Simulation summary

Calculations on ZrMo2O8 in C2/c with r2SCAN+rVV10, without spin-orbit coupling, over all directions yield a mean electron effective mass of 2.08 electron masses.
Calculations on an In(101) coating on ThO$_{2}$(111) (fluorite structure) with r2SCAN+rVV10 yield a spacing of 2.68 Å.
With DFT-r2SCAN, we obtain for MgCd$_{3}$O$_{4}$ in P$\bar{4}$3m a mean phonon frequency (Mg) of 341 cm-1, a mean phonon frequency (Cd) of 120 cm-1 and a mean phonon frequency (O) of 408 cm-1.
Calculations on the Zn$_{\mathrm{i}}$ defect in La$_{2}$Zn$_{2}$O$_{5}$ in Pnma with r2SCAN with HSE06 band edges (remark: further charges may be stable) yield a transition level above valence band (+2/0) of 2.29 eV and a transition level below conduction band (+2/0) of 1.11 eV.
With r2SCAN+U, we obtain for Sr$_{2}$FeTcO$_{6}$ in I4/m a wavelength (dip in reflectance) of 590 nm and a reflectance (dip in reflectance) of 12 %.
With r2SCAN+rVV10, we obtain for F-43m BN(110) on I23 Bi12GeO20(110) a work of separation of 1.05 J/m², a shortest distance across of 1.48 Å and an interface dipole of 1.72 eV.
Calculations on BaCaMgSbP in Cmc21 with r2SCAN+rVV10 yield an electrons per atom (filled shells, Ba 5p) of 6.0, a band centre from the valence band top (filled shells, Ba 5p) of -13.28 eV, an electrons per atom (filled shells, Sb 5s) of 1.8, a band centre from the valence band top (filled shells, Sb 5s) of -8.39 eV, an electrons per atom (filled shells, Sb 5p) of 5.0 and a band centre from the valence band top (filled shells, Sb 5p) of -1.44 eV.
With DFT-r2SCAN, we obtain for LaMg$_{2}$NbN$_{4}$ in Pmn2$_{1}$ a vibrational free energy (50 K) of 68 meV/atom, a vibrational free energy (100 K) of 67 meV/atom, a vibrational free energy (200 K) of 58 meV/atom, a vibrational free energy (298 K) of 42 meV/atom, a vibrational free energy (600 K) of -42 meV/atom and a vibrational free energy (1000 K) of -209 meV/atom.
With r2SCAN+rVV10, we obtain for Ga(010) on WSi2(101) (molybdenum disilicide structure) a work of separation of 2.31 J/m², a work of adhesion (at most twice the metal's surface energy) of 2.31 J/m², a contact angle of 42 degrees and a spacing of 1.75 Å.
With r2SCAN+rVV10, we obtain for Rb$_{2}$AuGaCl$_{6}$ in P1 a field gradient Vzz (Ga) of 3.44 ×10²¹ V/m², a field gradient's asymmetry (Ga) of 0.17, a quadrupole coupling size (Ga) of 14.2 MHz and a highest NQR line (Ga) of 7.15 MHz.
With r2SCAN with hybrid band edges, we obtain for a-HfSiO$_{4}$ on top of GaN (remark: a learned potential made the glass; this method failed a lab check: barrier for electrons) an electron barrier of 2.919 eV.
Calculations on C10H10LiNO3 in C2 with r2SCAN+rVV10 yield an electrons per atom (filled shells, C 2p) of 2.7, a band centre from the valence band top (filled shells, C 2p) of -5.37 eV, an electrons per atom (filled shells, O 2p) of 4.8, a band centre from the valence band top (filled shells, O 2p) of -3.35 eV, an electrons per atom (filled shells, N 2p) of 3.4 and a band centre from the valence band top (filled shells, N 2p) of -6.29 eV.
With r2SCAN+U, we obtain for Na2NiMnO4 in P2/m a field gradient Vzz (Ni) of 4.78 ×10²¹ V/m², a field gradient's asymmetry (Ni) of 0.08, a quadrupole coupling size (Ni) of 18.7 MHz, a highest NQR line (Ni) of 9.37 MHz, a field gradient Vzz (Mn) of -6.08 ×10²¹ V/m² and a field gradient's asymmetry (Mn) of 0.38.
With DFT-r2SCAN, we obtain for Hf$_{3}$NbC$_{2}$N$_{2}$ in R$\bar{3}$m a plasma frequency of 6.23 eV, a rms Fermi velocity of 7.93 ×10⁵ m/s, a resistivity times mean free path of 10.4 ×10⁻¹⁶ Ω m², a lowest plasma frequency of 5.32 eV, a highest plasma frequency of 6.64 eV and a resistivity times mean free path along best axis of 9.30 ×10⁻¹⁶ Ω m².
Calculations on Pb$_{3}$MgSnS$_{5}$ in R3m (on the lattice of Pb3CdSnS5) with DFT-PBEsol (remark: doubtful: the gap is so narrow that the bands may be crossed or inverted) yield a calculated band gap of 0.1 eV.
As measured, HfRh (Pm-3m) has a volume of 16.80 Å³/atom (diffraction). With TM, we obtain for HfRh in P4/mmm a volume of 17 Å³ per atom.
Calculations on CsCr$_{5}$S$_{8}$ in C2/m with DFT-HSE06 yield an electronic permittivity of 7.68, a refractive index of 2.77, a birefringence of 0.322, a reflectance below the gap of 0.221 and an electronic polarisability of 44.5 Å³ per formula unit.
Calculations on Sr2IF3 in C2/m with r2SCAN shifted to the HSE06 gap + SOC yield a refractive index at long wavelengths of 1.72, an electronic permittivity of 2.96, a refractive index at 589 nm of 1.75, a birefringence at long wavelengths of 0.046, a birefringence at 589 nm of 0.053 and a Abbe number of 33.
With DFT-HSE06, we obtain for Sr$_{3}$Ta$_{2}$TiO$_{9}$ in P$\bar{3}$m1 (-0.8% uniaxial strain along [11-20]) a volume of 13 Å³ per atom.
With DFT-r2SCAN, we obtain for the (0001) facet of Zr$_{2}$N$_{2}$Po in P6$_{3}$/mmc a work function of 4.6 eV.
With r2SCAN+rVV10, we obtain for BaAu$_{4}$Bi$_{4}$ in P4$_{2}$/nmc a states at the Fermi level per eV per atom of its element (Ba 5d) of 0.44, a states at the Fermi level per eV per atom of its element (Au 5d) of 0.10, a states at the Fermi level per eV per atom of its element (Bi 6s) of 0.044 and a states at the Fermi level per eV per atom of its element (Bi 6p) of 0.56.
Calculations on glassy Ta$_{2}$O$_{5}$-doped HfO$_{2}$ (17.6 mol% Ta$_{2}$O$_{5}$) with DFT-r2SCAN (remark: a learned potential made the glass) yield a static dielectric constant of 18.264.
Calculations on Y$_{12}$MgFe$_{6}$ in Im$\bar{3}$ with DFT-r2SCAN yield an electrons outside the atoms per formula unit of 0.67.
With DFT-r2SCAN, we obtain for Ti$_{3}$C$_{2}$N in P$\bar{3}$m1 (+2.4% uniaxial strain along [1-100], other dimensions held) a mean distance to the nearest neighbour of 2.143 Å, a shortest distance from N to its first shell of neighbours of 2.168 Å and a longest distance from N to its first shell of neighbours of 2.203 Å.
With DFT-HSE06, we obtain for the (F$_{\mathrm{O}}$ + La$_{\mathrm{Hf}}$) complex in HfSiO$_{4}$ in I4$_{1}$/amd (remark: the host may rearrange around F_O–La_Hf(-2)) a net spin moment (charge -2) of 0 μB.
With DFT-r2SCAN, we obtain for Hf$_{5}$Si$_{3}$ in P6$_{3}$/mcm a states at the Fermi level per eV per atom of its element (Hf 5d) of 0.50 and a states at the Fermi level per eV per atom of its element (Si 3p) of 0.071.
With DFT-PBEsol, we obtain for Hf$_{4}$CuS$_{8}$ in I$\bar{4}$m2 a density of states within about 0.4 eV of the Fermi level of 0.278 states/eV per atom.
Calculations on Ca3Ag2Si4O14 in C2/c with DFT-r2SCAN yield an energy above hull of 63 meV/atom, a cohesive energy of 5.56 eV/atom and a density of 3.87 g/cm³.
In experiments on BaFeO3 (Pm-3m), the saturation moment per atom is 0.7 μB (cubic perovskite, powder, in a saturating field, magnetisation). Calculations on cubic BaFeO$_{3}$ in Pm$\bar{3}$m with LDA+U yield a net magnetic moment of 0.8 μB per atom.
Calculations on the (112) facet of Sr$_{4}$CaTe$_{5}$ in I4/mmm (terminated by a half-occupied layer of CaTe over SrTe, from the bulk band edges) with r2SCAN+rVV10 yield a surface ionization energy of 4.7 eV.
With DFT-r2SCAN, we obtain for the (130) facet of Y$_{2}$CdPb$_{3}$ in Cmmm a work function of 3.9 eV.
Calculations on L12 MgPt$_{3}$ with DFT-r2SCAN yield a plasma energy of 6.7 eV, a root mean square Fermi speed of 0.52 ×10⁶ m/s, a states of both spins at Fermi level of 0.96 per eV per atom, an electron phonon coupling lambda of 0.51, a transport electron phonon coupling of 0.51 and a phonon energy below which half of the transport coupling lies of 13 meV.